Task: estimate the r2SCAN+U result for a NiBa₂TeO₆(011̄2) slab in R3̄m, No. 166 (Ba-terminated, with O beneath).
Answer: surface energy per unit area 0.83 J/m2

Task: estimate the TPSSh result for a neutral Vac(O) center (next to 1 Ta and 2 V) in TaVO₄ in P2/c, No. 13 (supercell size: 24 atoms) (remark: doubtful).
Answer: calculated maximum bandgap in the neighbourhood of the Fermi energy 0.867 eV

Task: estimate the GGA-PBEsol result for PdMgTe in F4̄3m, No. 216.
Answer: lowest optical phonon frequency at Γ (imaginary shown as negative) 123.9 cm-1

Task: estimate the MACE-MPA-0 (machine-learned potential) result for In₂ZnIr in P6₃/mmc, No. 194.
Answer: mean atomic volume 18.8 Å³ per atom

Task: estimate the r²SCAN result for Bi₂Ag₅F₁₂ in C2/m, No. 12.
Answer: E_above_hull 78 meV/atom, atomization energy per atom 3.28 eV atom⁻¹, density 7.21 g cm⁻³ and E_form (SOC) -1.663 eV atom⁻¹

Q: What does r²SCAN give for RhSn2 in I4/mcm?
A: The mean atomic volume is 19.8 Å³ per atom.
Experimentally, it has a volume of 19.25 Å³/atom (diffraction).

Task: estimate the r2SCAN+rVV10 with dielectric-dependent hybrid r2SCAN band edges result for AgAlSe₂ (103) with a CuGaTe₂ (103) overlayer (remark: not checked against measurements).
Answer: valence band offset of CuGaTe₂ with respect to AgAlSe₂ 1.51 eV and conduction band offset of CuGaTe₂ with respect to AgAlSe₂ -0.14 eV

Q: What does r2SCAN+rVV10 with HSE06 band edges give for a Li(Mg) center in CdMg₃Te₄ in P4̄3m, No. 215?
A: The N_unpaired (q = +1) is 0.00, the N_unpaired (q = 0) is 1 and the N_unpaired (q = -1) is 0.00.